First-principles data

At the Boltzmann equation in the hybrid HSE06 level, the copper phosphide CuP<sub>2</sub> (P2<sub>1</sub>/c) (temperature: 300) shows a mean lattice thermal conductivity in HSE06 at 300 K of 3.3 W/(m K), a lattice thermal conductivity in its worst direction at 300 K by the Boltzmann equation in HSE06 of 2.80 W/(m K), a ratio of the best direction's lattice thermal conductivity to the worst's at 300 K by the Boltzmann equation in HSE06 of 1.42, a mean width of the phonons, as a share of their frequency, in HSE06 at 300 K of 2.7 % and a share of the lattice thermal conductivity that is tunnelling between modes at 300 K by the Boltzmann equation in HSE06 of 5.00 %. Experimentally, CuP2 (P21/c) has a thermal conductivity of 4.66 W/(m K) (single crystal, in the basal plane, 300 K, less the electrons' part, steady-state comparative method).